Calculated properties

Formula  Symmetry  measured  Theory  Remark  Formation energy [eV per atom]
RbTlSnSe₃  #12  -  r2SCAN+rVV10  -  -0.73
TlCoGaO₄  #74  -  r2SCAN+U  -  -1.37
Ag₃SnI₂F₆  #12  -  DFT (r2SCAN)  -  -1.58
Hg3MgSe4  R3m  -  r2SCAN+D3(BJ)-ATM  -  -0.54
Cs₃KTh₂S₆  #12  -  r2SCAN+rVV10  -  -1.94
K₃Cu₃Th₂S₇  #63  -  DFT (LDA)  -  -1.39
BaAgO2  P4/mmm  -  DFT (r2SCAN)  -  -1.62
Cu₂GeS₃  #44  Cu2GeS3 (Cc): formation enthalpy = -213.7 kJ/mol (298 K, EMF)  hybrid DFT (HSE06)  -  -0.43
LiFeGaF6  P42nm  -  r2SCAN+U  -  -2.87
SrCaSb  #139  -  DFT (PBEsol)  -  -0.95
Ti8C2N3  C2/m  -  DFT (r2SCAN)  -  -1.32
ScIr₂Ga₄  #166  -  optPBE-vdW  -  -0.60
Tl₂CuCdCl₆  #87  -  r2SCAN+U+rVV10  -  -1.09
TiO2  P321  TiO2 (rutile, P42/mnm): formation enthalpy = -944 kJ/mol (298 K)  DFT (PBEsol)  -  -3.09
MoNi12Zn3  P4/mmm  -  DFT (r2SCAN)  -  -0.10
olivine-type Mg2SiS4  Pnma  -  DFT (r2SCAN)  -  -1.33
Ba₂AgCd₄Al₃  #115  -  hybrid DFT (HSE06)  doubtful: it includes the strain energy of another functional's geometry  -0.22
Sc₇PBr₁₂  #148  -  r2SCAN+rVV10  -  -1.83
AgLa₂C₃O₉F  #187  -  DFT (PBEsol)  -  -2.20
Tl6SeI4  P4/mnc  formation enthalpy = -609.7 kJ/mol (298 K, EMF)  rev-vdW-DF2  -  -0.58
CuInZrSe₃  #11  -  hybrid DFT (HSE06)  -  -0.97
Na2CuGaO4  P2/m  -  r2SCAN+U  -  -1.57
CsKPdI2Cl2  P2/m  -  hybrid DFT (HSE06)  -  -1.39
SrMg₂WN₄  #31  -  DFT (r2SCAN)  -  -1.09
Ni₂CuAl  #139  Ni2CuAl (alloy, Pm-3m): formation enthalpy = -155.6 kJ/mol (high-temperature direct reaction calorimetry)  DFT (r2SCAN)  -  -0.38
Sc2WNi9  P4/mmm  -  DFT (r2SCAN)  -  -0.27
La5Ni2Pd5  C2/m  -  DFT (r2SCAN)  -  -0.67
Ag₂InGaTe₃Se  #1  -  DFT (r2SCAN)  -  -0.39
Y₂Pt₃Ga₉  #15  -  DFT (r2SCAN)  -  -0.71
RbNdGeS4  P21/m  -  r2SCAN+rVV10  -  -1.49
Rb3SbO4  I-42m  -  r2SCAN+rVV10  -  -1.68
NaIrS₂  #164  -  DFT (PBEsol)  -  -0.75